DFT results

| Crystal | Space group | Case | Functional | Remark | Result | observed |
|---|---|---|---|---|---|---|
| tetragonal Tl7Se | No. 123 | - | r2SCAN | - | cell volume per atom 29.7 A^3/atom | - |
| tetragonal LiCa2CuSb4 | No. 115 | - | PBEsol | - | ρ 5.66 g/cm3; N(E_F) 0.43 per eV per atom | - |
| CdZnSiO4 | Imma | - | PBEsol | - | effective mass of electrons 0.28 mₑ | - |
| orthorhombic Cs2HfF6 | No. 38 | - | r2SCAN | without LO-TO splitting | top zone-centre optical mode 536 cm^-1 | - |
| rhombohedral CsSnF3 | No. 161 | - | r2SCAN | without LO-TO splitting | top zone-centre optical mode 479 cm^-1 | - |
| tetragonal Cs2SiCl2F4 | No. 139 | (110) plane strained biaxially by +1% | PET-MAD-S 1.6 (machine-learned potential) | - | E_strain 0.109 meV atom⁻¹; mean in-plane stress (negative in compression) 0.113 GPa | - |
| tetragonal UO2(SO4) | No. 91 | - | r2SCAN | - | ρ 4.00 g/cm3; ΔE vs. competing phases 45 meV atom⁻¹; atomisation energy per atom 5.51 eV atom⁻¹ | UO2(SO4) (phase not stated): density = 5.24 g/cm³ |
| α-GeTe | No. 160 | (0001) plane strained biaxially by -2% | r2SCAN | - | hole effective mass m_h* harmonically averaged over directions 0.173 mₑ; E_strain 6.656 meV atom⁻¹; mean in-plane stress (negative in compression) -1.895 GPa | GeTe (R3m): hole mass = 0.3 m_e (2e+20 carriers per cm³, density-of-states) |
| fluorite-type PtAl2 | Fm-3m | +0.8% biaxial strain in the (110) plane | EAM (force field) | - | cell volume per atom 16.9 A^3/atom | unstrained PtAl2 (Fm-3m): volume = 17.20 Å³/atom (diffraction) |
| triclinic Cr2I3Br3 | No. 1 | - | r2SCAN+rVV10 | - | net spin moment 0.75 μB/atom | - |
| orthorhombic LaTc2B2 | No. 70 | - | r2SCAN | - | net spin moment 0.25 μB/atom | - |
| orthorhombic PbHfO4 | No. 29 | - | r2SCAN | - | net spin moment 0.00 μB/atom | - |
| fcc Ca | No. 225 | (111) plane strained biaxially by +1% | PBE | - | cell volume per atom 40.7 A^3/atom | unstrained Ca (Fm-3m): volume = 43.34 Å³/atom (diffraction) |
| tetragonal perovskite PbTiO3 | - | - | HSE06 | - | calculated band gap E_g 3.00 eV | - |
| rhombohedral ScInN2 | No. 160 | - | PBEsol | - | G_H 45.89 GPa; Young's modulus (Voigt–Reuss–Hill average) 124.3 GPa; C11 230.7 GPa; C12 114.2 GPa; C13 90.57 GPa | - |
| cubic KNbBr6 | No. 216 | - | HSE06 | - | calculated band gap E_g 2.26 eV | - |